Computed values

W3Fe3N in Fd-3m, dilute Cu solute by r2SCAN (remark: it replaces Fe; with a chemical potential of 0.0 eV for the replaced atom) → solution energy referenced to the solute's elemental chemical potential 0.35 eV
AsBaBe2P in I4mm by PBEsol → min. optical phonon freq. at Γ (imag. as negative) 87.48 cm^-1
O7Sc2Ti2 (111) in C2/m by r2SCAN (remark: about 0.9 eV more on a face of like energy) → surface electron affinity χ from a semilocal functional 2.89 eV, surface ionisation energy I at the semilocal level 7.08 eV
F6Li2Pt in P42/mnm by r2SCAN → volume per atom 10.8 Å3/atom [observed: volume = 10.93 Å³/atom (150 K, diffraction)]
fcc platinum(100)/orthorhombic potassium niobate (100), lattice match 2 by r2SCAN+rVV10 (remark: this method failed a lab check: work of separation) → work of separation W_sep 0.635 J/m²
Cu2PdTi in Pmmn, on the lattice of TiPdAu2 by r2SCAN → bulk resistivity at room temperature 54.1 micro-ohm cm
GaN2Ti7 in Fm-3m by r2SCAN → density of states N(E) averaged over approximately EF ± 0.2 eV 0.999 states/eV per atom
AgPd2Sc2 in P4/mbm by r2SCAN → unscreened Drude plasma frequency ħω_p 4.09 eV, smallest eigenvalue of the unscreened plasma frequency tensor 3.93 eV, lowest bulk plasmon energy 10.38 eV, localized surface plasmon resonance quality factor −ε1/ε2 at 633 nm 0.34, total solar absorptance of an opaque surface 40 %, visible light transmission (VLT) through a 10 nm film 39 %
Dy3ReO7 in C2221 by r2SCAN → splitting between the top valence band and the next same-spin band 0.18 eV
Fr3O4Pt in I4/mmm by r2SCAN → me* (DOS) 5.8 m_0, Nc at 300 K 3.5e+20 cm⁻³, ΔE to next CB (same spin) 0.00 eV, hole mass 6.4 m_0, DOS effective mass m*_DOS (holes) 4.9 m_0, valence band effective density of states Nv at 300 K 2.7e+20 cm⁻³
CPdRuSc2 in P4/mmm by r2SCAN → reflectance trough wavelength 470 nm, dip reflectance 37 %
Bi3O16SbV4 in P2, +0.8% biaxial strain in the (100) plane by revM06 → computed electronic band gap 4.87 eV
CeS4SiTl in P-1 by r2SCAN+rVV10 shifted to the HSE06 gap → zero-frequency electronic refractive index 2.19, electronic contribution to the dielectric constant 4.81, refractive index at 589 nm 2.25, double refraction at long wavelengths 0.036, birefringence value (Δn) at λ = 589 nm 0.037, Abbe coefficient 29
AlCe3N in Pm-3m by PBEsol → bulk modulus B0 79 GPa
CsCeP4O12 in P21 by r2SCAN+U → E_f -2.76 eV/atom
Ca2PtRh3 in R-3m by PBEsol → E_f -0.54 eV/atom
amorphous O0.625Al0.25Hf0.125, chromium-on-aluminum substitution (CrAl) by HSE06 (remark: this method missed its lab check; a learned potential made the glass) → SD of vertical charge transition level from E_VBM across defect sites (q: +2 → +1) 0.43 eV, SD of vertical charge transition level from E_VBM across defect sites (q: +1 → 0) 0.52 eV, SD of vertical charge transition level from E_VBM across defect sites (q: 0 → +1) 0.28 eV, SD of vertical charge transition level from E_VBM across defect sites (q: -1 → 0) 0.38 eV
Br3CsCu in C2221, neutral cesium-site vacancy (VCs) (18-fold site), 40-atom cell by HSE06 (remark: doubtful: a missing or small moment may come from starting with too little spin, or none) → computed widest band gap in the vicinity of the Fermi level 0.505 eV, computed energy gap between occupied and unoccupied states 0.000 eV [observed: undoped Br3CsCu (orthorhombic, face-sharing octahedral dimers, C2221): band gap = 1.8 eV (powder, 300 K, diffuse reflectance UV-Vis)]
InSe4Sn3 in P4/mmm by r2SCAN → lattice constant a 4.223 Å, unit-cell parameter c 12.03 Å, density ρ 6.093 g/cm^3, nearest-neighbor distance averaged over all atoms 2.986 Å, separation of the closest pair of atoms 2.986 Å
GaNi2S3 in Cc by r2SCAN+U and PBEsol+U → effective e33 along the optimum direction 0.45 C m⁻², longitudinal d_max 8.2 pC/N, highest shear-mode piezoelectric charge coefficient 13.4 pC/N, unsigned hydrostatic piezo coefficient dh 2.1 pC/N, piezoelectric voltage constant g33 maximized over crystal orientation 64.4 mV m/N, (k_t²)_max 1.4 %
CaMg5Sr6 in Cmmm by r2SCAN → L* value 79, CIE 1976 a* coordinate 0.00, CIE b* 0.00, CIE 1976 a,b chroma 0.00
Cu2HgSe2SiTe2 in C2 by HSE06 → computed widest band gap in the vicinity of the Fermi level 0.863 eV, computed energy gap between occupied and unoccupied states 0.863 eV
O8RuS2 in C2/m by r2SCAN+rVV10 → C44 10.7 GPa, C55 22.8 GPa, C66 9.3 GPa, C15 -5.2 GPa, C25 -2.6 GPa, C35 -15.2 GPa
C-type O3Y2 by PBE → E_f -3.58 eV/atom [observed: formation enthalpy = -1905.3 kJ/mol (298 K)]